Computed values

With DFT (r2SCAN), we obtain for the (111) surface of CaYMnZrO6 (Cc) a surface energy of 1.26 J/m2.
Calculations on KAlTe2 (I4/mcm) with r2SCAN+rVV10 yield a bulk over shear modulus of 1.48, a longitudinal sound speed of 3.27 km/s, a transverse sound speed of 1.95 km/s, a mean sound speed of 2.16 km/s, a Debye temperature of 203 K and a minimum lattice thermal conductivity of 0.40 W/(m K).
Calculations on Si vacancy in FeSi4P4 (P1) (site 1a at 0.85 0.97 0.7, in the growth that favours it most) with r2SCAN with HSE06 band edges (remark: further charges may be stable) yield a formation energy with Fermi level in mid gap of 2.72 eV.
Calculations on Sr4Bi2O (I4mm) with DFT (r2SCAN) yield a formation energy of -1.72 eV/atom.
With hybrid DFT (HSE06), we obtain for Li6CuB4O10 (P1) a computed least direct gap of 4.66 eV.
Calculations on Ti3TaNi2 (Fmm2) with EAM (force field) yield a lowest optical phonon at the zone centre (negative if imaginary) of 97.72 cm⁻¹.
Calculations on wurtzite boron nitride with HSEsol yield a computed least direct gap of 10.00 eV, a density of 3.57 g/cm³ and an energy above competing phases of -1261 meV/atom. In experiments on it, the density is 3.487 g/cm³ (wurtzite). In experiments on BN (hexagonal (layered), P63/mmc), the smallest direct gap is 6.42 eV (film, 300 K, photocurrent excitation spectroscopy).
Calculations on Nb on the Li site (Nb_Li) in Li8Nb2O9 (P-1) (Wyckoff site 2i, x = 0.29, y = 0.63, z = 0.05) with r2SCAN with HSE06 band edges (remark: further charges may be stable) yield a unpaired electrons (charge +4) of 0.00, a unpaired electrons (charge +2) of 0.00, a unpaired electrons (charge +1) of 1, a unpaired electrons (charge 0) of 0.00 and a unpaired electrons (charge -1) of 1.
With r2SCAN+U, we obtain for K3CaCr2O8H (C2/m) a computed band gap of 0.67 eV.
With DFT (r2SCAN), we obtain for HfTiCSb (P-3m1) a computed band gap with spin-orbit coupling of 0.00 eV.
Calculations on HgCdO2 (C2/m) (at 600 K) with DFT (r2SCAN) yield a median speed (heat carriers along the best direction) of 2.3 km/s and a median lifetime (heat carriers along the best direction) of 13 ps.
With r2SCAN+rVV10, we obtain for MgCdTe2 (Cm) an energy above hull of 2 meV/atom, a cohesive energy of 2.81 eV/atom, a density of 4.79 g/cm³ and a formation energy with spin-orbit coupling of -0.762 eV/atom.
With DFT (r2SCAN), we obtain for a (0 0 1)-oriented HfTa2Co2CuInSn2 surface (Imm2) (NSP calculation) (remark: may be polar) a surface energy of 2.24 J/m2.
With r2SCAN shifted to the HSE06 gap, we obtain for zinc cadmium thiocyanate (CdZn(SCN)4) (I-4) an onset of direct absorption at 1 per μm of 4.86 eV, a computed onset above band gap of 0.18 eV, an onset of direct absorption at 10 per μm of 4.98 eV, a direct absorption at 589 nm of 0.00 per μm and an efficiency of an ideal solar cell 0.5 μm thick by direct absorption of 0.0 %.
With PET-OMat-S (machine-learned potential), we obtain for Co2AlGe2 (P-3m1) ((0001) biaxial strain, ε_∥ = +2%, ε_⊥ = 0) (remark: without LO-TO splitting) a highest zone-center phonon of 311 cm-1.
With DFT (r2SCAN), we obtain for a (0 1 1)-oriented Hf2ZrPtAu2Al3 surface (Amm2) (Hf-terminated, with Au beneath) a work function of 3.69 eV.